## TbIr₂B₂ (space group Fddd)
r²SCAN results
volume: 15 Å³ per atom

## YI4 (space group C2/m)
r²SCAN+rVV10 results
volume: 50 Å³ per atom

## MoCr₇ (space group R-3m)
r²SCAN results
volume: 13 Å³ per atom

## KAg₄F₇ (space group Cm)
r²SCAN results
volume: 15 Å³ per atom

## RaGdAgSe3 (space group Cmcm)
r²SCAN+rVV10 results
volume: 28 Å³ per atom

## Co3Ge (space group I4/mmm)
r²SCAN results
remark: doubtful
volume: 11 Å³ per atom

## C₁₀F₈ (space group P2₁/c)
HSE06+D3 results
volume: 12 Å³ per atom
experimental value: volume 11.76 Å³/atom (100 K, diffraction)

## MoCu₃ (space group P6₃/mmc)
HSE06 results
volume: 13 Å³ per atom

## V₅Zn (space group Cmmm)
vdW-DF results
volume: 14 Å³ per atom

## InCuS (space group Pnma)
MACE-MPA-0 (machine-learned potential) results
remark: doubtful: it relaxed to a cell whose proportions differ from the given one's by over 8%
volume: 20 Å³ per atom

## ordered AlAs₀.₄Sb₀.₆ (space group R3m)
MACE-MPA-0 (machine-learned potential) results
volume: 27 Å³ per atom

## AlCm3S6 (space group Cmc21)
r²SCAN results
volume: 24 Å³ per atom

## Sc₅In (space group Cmmm)
r²SCAN results
volume: 24 Å³ per atom

## Mg₂CdZnO₄ (space group Pm), -0.8% uniaxial strain along [100]
MACE-MPA-0+D3(BJ) (machine-learned potential) results
volume: 13 Å³ per atom

## aurihydrargyrumite (Au₆Hg₅)
r²SCAN results
volume: 20 Å³ per atom
experimental value: volume 19.54 Å³/atom (diffraction)

## Ba3CaPd2 (space group C2/m)
r²SCAN+rVV10 results
volume: 41 Å³ per atom

## YPt₆Cu (space group P4/mmm)
r²SCAN results
volume: 16 Å³ per atom

## LiTl₂GaF₆ (space group P-3m1)
PET-MAD-S 1.6 (machine-learned potential) results
volume: 15 Å³ per atom

## La₂AuAg₃ (space group Pmm2), at 2 GPa
r²SCAN results
volume: 24 Å³ per atom

## CsSeS (space group P-1)
LDA results
volume: 32 Å³ per atom

## AgAuAs2O4 (space group Pm)
PBEsol results
volume: 14 Å³ per atom

## Ca₄GaSn₃ (space group Pmm2)
r²SCAN results
volume: 29 Å³ per atom

## C15 TaV₂, -3% uniaxial strain along [110]
PET-OMat-S (machine-learned potential) results
volume: 15 Å³ per atom
experimental value: unstrained TaV2 (Fd-3m): volume 15.29 Å³/atom (diffraction)

## V₆W₅Mo (space group Immm)
r²SCAN results
volume: 14 Å³ per atom

## KCuMnS₂ (space group Cmme)
r²SCAN results
volume: 22 Å³ per atom

## InSb₂Se₄I (space group C2/m)
r²SCAN results
volume: 36 Å³ per atom

## Au₂GaSb (space group R-3m)
MS-B86bl results
volume: 21 Å³ per atom

## TaIrCo4 (space group F-43m), -0.75% biaxial strain in the (001) plane
PBEsol results
volume: 12 Å³ per atom

## Cu₂ZnTiSe₄ (space group I-42m)
vdW-DF-cx results
volume: 22 Å³ per atom

## CaAg₂MgF₆ (space group P2₁/c)
r²SCAN results
volume: 13 Å³ per atom

## Tl₂PuO₂Cl₄ (space group C2/m)
r²SCAN+rVV10 results
volume: 25 Å³ per atom

## GeSn₂S₅Se (space group P3m1)
HSE06+D3(BJ) results
volume: 21 Å³ per atom